Calculated properties

MnHfO4 (P2/c) / a Pourbaix diagram (r2SCAN+rVV10, with tabulated energies of ions and oxides) / maximum fraction of atoms other than O and H dissolved or released as gas at pH 0 between 1.23 and 1.8 V: 100 % / volume ratio of oxygen-containing solid products to the parent phase at its least stable potential between 1.23 and 1.8 V at pH 0: 0.0 / worst-case Pourbaix instability (pH = 0, E = 1.23 to 1.8 V): 0.17 eV per atom